Calculated properties

Compound; Space group; System; Method; Remark; Formation energy [eV/atom]; experiment
rhombohedral LaH; No. 166; -; r2SCAN+rVV10; -; -0.44; -
Ba2CaHg2; P4/mbm; -; r2SCAN+rVV10; -; -0.46; -
AgCuSn3; P3m1; -; DFT (PBEsol); -; 0.06; -
rhombohedral YThP2; No. 166; -; r2SCAN meta-GGA; -; -1.81; -
cubic Li2CuSn; No. 216; -; rVV10; -; -0.31; -
LuMn2B2; I4/mmm; no spin; r2SCAN meta-GGA; -; -0.27; -
Sr2CdUO6; P21/c; -; HSE06 hybrid DFT; -; -2.84; -
FeB-type TiB; -; -; PET-OMAD-S (machine-learned potential); -; -0.89; formation enthalpy = -160 kJ/mol (298 K)
orthorhombic FeClF; No. 59; -; r2SCAN+rVV10; -; -1.71; -
ScHfRh2; Fm-3m; -; r2SCAN meta-GGA; -; -0.99; -
tetragonal ordered BeTe0.5Se0.5; No. 115; -; HSE06+D3; -; -0.65; -
monoclinic BiCl3; No. 14; -; r2SCAN+D4; -; -1.21; BiCl3 (phase not stated): formation enthalpy = -379 kJ/mol, or -0.982 eV/atom (298 K)
hexagonal YAuSn; No. 186; -; PBEsol+SOC; doubtful: it includes the strain energy of another functional's geometry; -0.91; -
perovskite ScCrO3; -; -; r2SCAN+U; -; -3.14; -
rhombohedral Na2Ca3I8; No. 166; -; r2SCAN meta-GGA; -; -1.73; -
cubic Ti3CrFe4; No. 229; -; DFT (PBEsol); -; -0.25; -
TaCCl; Pmmn; -; r2SCAN+D4; -; -0.80; -
orthorhombic Zn2TiO4; No. 74; -; DFT (PBE); -; -2.08; Zn2TiO4 (Fd-3m): formation enthalpy = -1650 kJ/mol (298 K, experimental value quoted from Kubaschewski's tables)
monoclinic FeB2O4; No. 5; -; r2SCAN+U; -; -2.31; -
orthorhombic Cs2MnCrO4; No. 36; -; r2SCAN+rVV10; -; -2.04; -
monoclinic Mn2MoO4; No. 15; -; r2SCAN+U; -; -2.00; -
orthorhombic CsScHf2O6; No. 44; -; r2SCAN meta-GGA; -; -3.47; -
rhombohedral Ca2BN2(N3); No. 166; -; DFT (PBE); -; -0.72; -
Ag2HgSnSe4; I222; -; r2SCAN+rVV10; -; -0.24; -
triclinic CsAs3O4Cl2; No. 1; -; r2SCANh; -; -1.40; -
monoclinic CaMgZnN2; No. 13; -; MACE-MPA-0 (machine-learned potential); -; -0.64; -
hexagonal Tm3Rh2In4; No. 174; -; DFT (PBE); -; -0.67; -
CsAgTe; Pnma; -; HSE06+D3; -; -0.72; -
FeZn; P4/mmm; -; r2SCAN meta-GGA; -; -0.01; -
monoclinic HfSeS2; No. 11; -; r2SCAN+rVV10; -; -1.28; -
Ni2FeOF5; P-421m; -; r2SCAN+U; -; -2.22; -
rhombohedral RbK2Ag3Sb2; No. 166; -; HSE06 hybrid DFT; -; -0.42; -